Computed values

wurtzite copper hydride was studied in AM05, where its orientation-averaged shear modulus G equals 34.6 GPa, its polycrystalline Young's modulus E equals 95.0 GPa, its isotropic Poisson's ratio equals 0.374, its elastic constant C11 equals 169 GPa, its elastic constant C12 equals 103 GPa and its elastic constant C13 equals 104 GPa. Within revPBE, Pt (platinum) is found to have an orientation-averaged shear modulus G of 48.3 GPa, a polycrystalline Young's modulus E of 136 GPa, an isotropic Poisson's ratio of 0.404, an elastic constant C11 of 290 GPa, an elastic constant C12 of 208 GPa and an elastic constant C13 of 208 GPa. Experimentally, it has a shear modulus of 61 GPa (fcc), a Young's modulus of 172 GPa (293 K), a Poisson's ratio of 0.39 (298 K), a C11 of 347 GPa (cubic, single crystal, 298 K) and a C12 of 251 GPa (cubic, single crystal, 298 K). KAl3(SO4)2(OH)6 (space group R-3m) was studied in r²SCAN+D4, where its orientation-averaged shear modulus G equals 55.8 GPa, its polycrystalline Young's modulus E equals 132 GPa, its isotropic Poisson's ratio equals 0.182, its elastic constant C11 equals 200 GPa, its elastic constant C12 equals 52.1 GPa and its elastic constant C13 equals 29.2 GPa. Within r²SCANh, B2 MgAg (space group Pm3̄m) is found to have an orientation-averaged shear modulus G of 29.1 GPa, a polycrystalline Young's modulus E of 76.6 GPa, an isotropic Poisson's ratio of 0.318, an elastic constant C11 of 85.6 GPa, an elastic constant C12 of 62.7 GPa and an elastic constant C13 of 62.7 GPa. Measurements on MgAg (Pm-3m) find a C11 of 83.8 GPa (beta', single crystal, 300 K) and a C12 of 56.35 GPa (beta', single crystal, 300 K). Within DFT (r2SCAN), AlN (aluminum nitride) is found to have an orientation-averaged shear modulus G of 133 GPa, a polycrystalline Young's modulus E of 329 GPa, an isotropic Poisson's ratio of 0.239, an elastic constant C11 of 408 GPa, an elastic constant C12 of 138 GPa and an elastic constant C13 of 105 GPa. As measured, it has a shear modulus of 128 GPa (isotropic average), a Young's modulus of 345 GPa (bulk value), a Poisson's ratio of 0.25 (ceramic, 298 K), a C11 of 411 GPa (wurtzite, single crystal, Brillouin scattering), a C12 of 149 GPa and a C13 of 98.9 GPa (single crystal, 300 K). Within vdW-DF2, Tb₃Fe₅O₁₂ garnet is found to have an orientation-averaged shear modulus G of 64.6 GPa, a polycrystalline Young's modulus E of 168 GPa, an isotropic Poisson's ratio of 0.299, an elastic constant C11 of 225 GPa, an elastic constant C12 of 96.5 GPa and an elastic constant C13 of 96.5 GPa. Within RPBE, MnWO₄ (manganese tungstate) (space group P2/c) is found to have an orientation-averaged shear modulus G of 32.8 GPa, a polycrystalline Young's modulus E of 88.3 GPa, an isotropic Poisson's ratio of 0.347, an elastic constant C11 of 164 GPa, an elastic constant C12 of 50.6 GPa and an elastic constant C13 of 81.8 GPa. rutile-type iron(II) fluoride was studied in DFT (r2SCAN), where its orientation-averaged shear modulus G equals 34.9 GPa, its polycrystalline Young's modulus E equals 94.8 GPa, its isotropic Poisson's ratio equals 0.358, its elastic constant C11 equals 127 GPa, its elastic constant C12 equals 99.8 GPa and its elastic constant C13 equals 95.4 GPa. In the lab, it shows a C11 of 126.5 GPa (1.5 K), a C12 of 98.72 GPa (1.5 K) and a C13 of 93.04 GPa (1.5 K). LaNiO₂ (space group P4/mmm) was studied in DFT (r2SCAN), where its orientation-averaged shear modulus G equals 72.9 GPa, its isotropic Poisson's ratio equals 0.301, its elastic constant C11 equals 323 GPa, its elastic constant C12 equals 141 GPa, its elastic constant C13 equals 68.0 GPa and its elastic constant C44 equals 46.3 GPa. pyrite cobalt disulfide was studied in revPBE, where its orientation-averaged shear modulus G equals 67.1 GPa, its polycrystalline Young's modulus E equals 168 GPa, its isotropic Poisson's ratio equals 0.250, its elastic constant C11 equals 197 GPa, its elastic constant C12 equals 69.4 GPa and its elastic constant C13 equals 69.4 GPa. Ti₂GeC MAX phase was studied in DFT (PBEsol), where its orientation-averaged shear modulus G equals 116 GPa, its polycrystalline Young's modulus E equals 282 GPa, its isotropic Poisson's ratio equals 0.221, its elastic constant C11 equals 308 GPa, its elastic constant C12 equals 83.2 GPa and its elastic constant C13 equals 107 GPa. body-centered cubic vanadium was studied in DFT (PBEsol), where its orientation-averaged shear modulus G equals 36.0 GPa, its polycrystalline Young's modulus E equals 102 GPa, its isotropic Poisson's ratio equals 0.414, its elastic constant C11 equals 294 GPa, its elastic constant C12 equals 150 GPa and its elastic constant C13 equals 150 GPa. Experiment gives it a shear modulus of 46.7 GPa (A2), a Young's modulus of 127.6 GPa (isotropic mean value), a Poisson's ratio of 0.37 (bcc), a C11 of 232.4 GPa (0 K, adiabatic) and a C12 of 119 GPa (bcc). monoclinic gallium oxide was studied in SCAN, where its orientation-averaged shear modulus G equals 81.8 GPa, its polycrystalline Young's modulus E equals 214 GPa, its isotropic Poisson's ratio equals 0.308, its elastic constant C11 equals 255 GPa, its elastic constant C12 equals 128 GPa and its elastic constant C13 equals 141 GPa. In experiments on it, the shear modulus is 88 GPa (β, Voigt average from measured single-crystal stiffnesses), the Young's modulus is 261 GPa (β, single crystal, thin suspended crystal, nanomechanical resonator) and the Poisson's ratio is 0.31 (single crystal, resonant ultrasound spectroscopy). α-beryllium oxide was studied in revPBE+D3, where its orientation-averaged shear modulus G equals 159 GPa, its polycrystalline Young's modulus E equals 384 GPa, its isotropic Poisson's ratio equals 0.207, its elastic constant C11 equals 446 GPa, its elastic constant C12 equals 125 GPa and its elastic constant C13 equals 84.5 GPa. In experiments on it, the shear modulus is 159 GPa (298 K, polycrystal average from single-crystal values), the Young's modulus is 400 GPa (fiber), the Poisson's ratio is 0.26 (ceramic, 99.5% BeO), the C11 is 470 GPa (bromellite, 298 K), the C12 is 126.5 GPa (single crystal, 300 K) and the C13 is 88.48 GPa (wurtzite, single crystal, 298 K, adiabatic). Within DFT (PBEsol), AlB2-type ZrB2 (space group P6/mmm) is found to have an orientation-averaged shear modulus G of 242 GPa, a polycrystalline Young's modulus E of 550 GPa, an isotropic Poisson's ratio of 0.135, an elastic constant C11 of 586 GPa, an elastic constant C12 of 58.2 GPa and an elastic constant C13 of 130 GPa. When it is measured, the shear modulus is 221 GPa, the Young's modulus is 503 GPa (297 K), the Poisson's ratio is 0.144 (AlB2 type), the C11 is 567.8 GPa (single crystal, 300 K), the C12 is 57 GPa (hexagonal) and the C13 is 120.5 GPa (single crystal, 300 K).